hexagonal TaWNi₃Ir₃ (#187) by r²SCAN -> volumetric mass density 17.25 g/cc, signed distance to the hull of all other phases (positive above) 47 meV per atom, atomization energy per atom 6.77 eV per atom, density of states at the Fermi energy 0.72 per eV per atom
monoclinic MgCd(SCN)₄ (#4) by DD-r2SCANH with spin-orbit coupling -> theoretical VBM–CBM gap 7.5 eV
triclinic RbLi₃TiO₄ (#2) by r²SCAN -> atomic volume 11 Å3/atom
rhombohedral NaP₃ (#166) by HSE06@PBE -> theoretical lowest direct band-gap energy E_dir 1.263 eV
CsAgO2 (Cmcm) by r2SCAN+rVV10 -> B_0 31 GPa
tetragonal Ba₂Mn₄As₂Se₃ (#119) by r2SCAN+rVV10 -> E_form -1.2 eV per atom
monoclinic BaHf(BO₃)₂ (#15) by PBE -> atomic volume 12 Å3/atom; vs measured: BaHf(BO3)2 (R3c): volume = 13.00 Å³/atom (295 K, diffraction)
LiAlS2 (Pmc21) by HSE06 -> theoretical lowest direct bandgap 4.46 eV
monoclinic NbTe₂Se (#11) by r2SCAN+rVV10 -> theoretical VBM–CBM gap 0.0 eV
hexagonal NaI (#194) by PBE+D3(BJ) -> average high-frequency dielectric constant 2.858, mean long-wavelength refractive index 1.691, optical anisotropy Δn (n_e − n_o) 0.073; vs measured: NaI (Fm-3m): electronic permittivity = 2.93, refractive index = 1.85 (298 K, Tl-activated)
K5V4Mo7O31 (Amm2) by r²SCAN -> theoretical VBM–CBM gap 0.0 eV
hexagonal LiBC (#194), -0.5% uniaxial deformation along [1-100] by WC -> theoretical lowest direct band-gap energy E_dir 1.360 eV
Sr2ZrNbO6 (P21/c) by PBEsol -> atomic volume 13 Å3/atom
trigonal LiLaAu₂P₂ (#164) by r²SCAN -> total magnetic moment per atom 0.0 μB/atom
alluaudite-like Na₃In₂(PO₄)₃ by r²SCAN -> atomic volume 12 Å3/atom
rhombohedral Al₃Cr₂V₃O₁₂ (#146) by r2SCAN+U -> theoretical VBM–CBM gap 1.3 eV